DFT results

r²SCAN gives Hf₅Sb₂Sn (space group I4/mcm, No. 140) a reflectance (λ = 450 nm) of 43 %, a reflectance (λ = 550 nm) of 46 %, a reflectance (λ = 633 nm) of 50 % and a reflectance (λ = 650 nm) of 50 %.
r²SCAN with HSE06 band edges predicts that Zn on Sr's site in Sr9Cu2Zn4O14 (space group C2/m) (site 4i at 0.19 0 0.73) has a donor level (0/+1) above E_v of 0.91 eV, a donor level (0/+1) below E_c of 2.73 eV, an acceptor level (−1/0) above E_v of 3.48 eV, an acceptor level (−1/0) below E_c of 0.16 eV, a double acceptor level (−2/−1) above E_v of 3.54 eV and a double acceptor level (−2/−1) below E_c of 0.10 eV.
HSE predicts that scheelite LuO₄V (-0.8% biaxial strain parallel to (001)) has a lattice strain perpendicular to the (001) planes of 0.752 %.
AM05 gives TiW (space group Cmmm, No. 65) (remark: doubtful: it includes the strain energy of another functional's geometry) a total energy with respect to the Fd3̄m-ordered phase of 14.60 meV atom⁻¹.
r²SCAN+U+rVV10 predicts that Br₆MgV₂ (space group C2/m, No. 12) has a mean net atomic charge of Mg from Bader analysis of 1.71 e, a mean net atomic charge of V from Bader analysis of 1.34 e and a mean net atomic charge of Br from Bader analysis of -0.73 e.
r²SCAN gives CaAg2Ge2 (space group I4/mmm) a density of 6.54 g cm⁻³, an energy above the lowest-energy combination of other phases of 14 meV atom⁻¹, an E_coh of 3.44 eV per atom and a N(E_F) of 0.27 per eV per atom.
r²SCAN+U gives F₃KOV (space group C2/m, No. 12) a m_e* (DOS) of 20 mₑ, a 300 K effective density of conduction-band states N_C of 2.2e+21 cm^-3, an energy separation to the next conduction band of the same spin of 0.00 eV, a density of states effective mass of holes of 34 mₑ, an effective DOS N_v (T = 300 K) of 5.1e+21 cm^-3 and an E(VB) − E(VB−1) in the spin channel of the valence-band maximum of 0.01 eV.
r²SCAN+rVV10 with HSE06 band edges predicts that Eu on Hg's site in BaHgSe2 (space group Pmc21) (site 2b at 0.5 0.14 0.51) has a number of unpaired spins in charge state +1 of 6 and a number of unpaired spins in charge state 0 of 7.
r²SCAN+rVV10 with HSE06 band edges gives a vacancy on the Bi sublattice (VBi) in Bi₃InS₆ (space group R3m, No. 160) (Wyck. 3a, frac. coords. 0 0 0, most defect-favoring growth limit) a formation energy E_f of the defect with charge -3 for a Fermi level at the top of the valence band of 3.22 eV.
r²SCAN predicts that pyrochlore Ca₂Nb₂O₇ (remark: without LO-TO splitting) has a highest Γ-point phonon frequency of 878 cm^-1.
GGA-PBEsol predicts that cubic O₃W (P = 5 GPa) has a volume per atom of 13 A^3/atom. Measurements on O3W (P21/c) at ambient pressure find a volume of 13.22 Å³/atom (diffraction).
r²SCAN predicts that O₄PtSr₂ (space group Pbam, No. 55) has a ΔE_f of -2.1 eV per atom.
HSE predicts that SrCaRu2Ge2 (space group P4mm) has a calculated band gap of 0.0 eV.
r²SCAN predicts that MnV3Se6 (space group R3) has a Fermi-level DOS projected onto Mn 3d orbitals (per eV per Mn atom) of 0.031, a Fermi-level DOS projected onto V 3d orbitals (per eV per V atom) of 0.37 and a Fermi-level DOS projected onto Se 4p orbitals (per eV per Se atom) of 0.077.
r²SCAN+rVV10 predicts that CsInSb (space group C2/m) has an elastic constant C44 of 16.3 GPa, an elastic constant C55 of 15.1 GPa, an elastic constant C66 of 15.7 GPa, an elastic constant C15 of -8.3 GPa, an elastic constant C25 of 3.4 GPa and an elastic constant C35 of -2.0 GPa.
r²SCAN+rVV10 predicts that Rb2Re3Se6 (space group C2/c) has an energy above the convex hull of 0.0 meV atom⁻¹, an E_coh of 4.60 eV per atom, a density of 7.23 g cm⁻³ and a formation energy with SOC of -0.768 eV per atom.
WC predicts that HfAuZnIn (space group F-43m) (remark: doubtful) has a mean Fermi velocity ⟨v_F⟩ of 4.599 10⁵ m/s.
r²SCAN predicts that ceria (CeO₂) has a calculated band gap of 2.2 eV. In the lab, it shows a band gap of 3.2 eV (bulk).
r²SCAN gives AlCaSr (space group C2/m, No. 12) a number of electrons outside the atoms per formula unit of 0.04.
GGA-PBEsol gives a neutral vacancy on the Fe sublattice (VFe) (next to 4 Fe and 4 Ni) in Fe₂GaNi (space group F4̄3m, No. 216) (periodic cell with 32 atoms) a mean density of states in a window of roughly ±0.4 eV centred on E_F of 0.751 states/eV per atom, a DOS spin polarization near E_F of -27.18 %, a total magnetic moment per cell of 34.74 μ_B and a largest local spin magnetic moment μ_spin of 2.604 μ_B.
r²SCAN predicts that Co₄Ge₂La (space group P4₂/mnm, No. 136) has an occupation n_4s per Ge atom of 1.4, an occupied Ge 4s band centre relative to E_F of -9.19 eV, an occupation n_4p per Ge atom of 3.2 and an occupied Ge 4p band centre relative to E_F of -3.40 eV.
PET-OMat-S (machine-learned potential) gives NiZrF6 (space group Fm-3m) (+1.5% biaxial strain in the (001) plane) an elastic strain energy of 4.633 meV atom⁻¹ and a mean biaxial stress (tension positive) of 2.858 GPa.
r²SCAN with HSE06 band edges gives the gallium nitride (101̄0)/dimolybdenum carbide interface (remark: this method failed its lab check) an n-type SBH of 0.75 eV and a p-type SBH of 2.40 eV.
r²SCAN gives Au₄La₂Y₃ (space group P2₁/c, No. 14) an occupation n_5d per La atom of 2.2, an occupied La 5d band centre relative to E_F of -1.88 eV, an occupation n_4f per La atom of 0.1, an occupied La 4f band centre relative to E_F of -1.72 eV, an occupation n_4d per Y atom of 2.1 and an occupied Y 4d band centre relative to E_F of -2.16 eV.
HSE predicts that Rb2Sr2WO6 (space group C2/m) has a calculated direct band gap of 4.73 eV, a calculated SOC-corrected band gap of 4.65 eV and a calculated lowest direct energy gap with spin–orbit effects of 4.70 eV.
r²SCAN predicts that CoPdZnZr₂ (space group P2₁/m, No. 11) has an elastic constant C46 of 1.6 GPa.
r²SCAN shifted to the HSE06 gap predicts that Al(SO4)(OH) (space group C2/c) has a refractive index n at 9° from [100] (λ = 589 nm) of 1.61, a refractive index at 589 nm approximately along c* of 1.61 and a refractive index n_b at 589 nm of 1.64.
r²SCAN gives K2IrTa3O12 (space group R-3m) an Ir local moment of 0.75 μ_B.
r²SCAN with HSE06 band edges gives crystalline AuMo on amorphous HfO2 with 2 O/nm² between them (remark: a learned potential made the glass; doubtful) a p-type SBH of 3.331 eV.
r²SCAN+rVV10 predicts that Sc₂Se₂Te (space group Immm, No. 71) has a shear elastic modulus of 31.9 GPa, a Young's modulus (Y) of 78.6 GPa, a Poisson's ratio (μ) of 0.23, a density of 4.70 g cm⁻³, a bulk modulus under hydrostatic loading of 46.1 GPa and a universal elastic anisotropy (A_U) of 0.79.
PBEsol+DMFT gives As₃BiTi₂ (space group Fmm2, No. 42) a long-time d-shell moment in the paramagnet (maximum over sites) of 0.089 μ_B, a largest unscreened (instantaneous) d-shell local moment of 1.622 μ_B and a ratio of the quasiparticle effective mass to the band mass of 1.131.
GGA-PBEsol gives CrIr₅ (space group Cmmm, No. 65) a mean density of states in a window of roughly ±0.2 eV centred on E_F of 0.783 states/eV per atom, a DOS spin polarization near E_F of 18.02 % and a largest local spin magnetic moment μ_spin of 1.135 μ_B.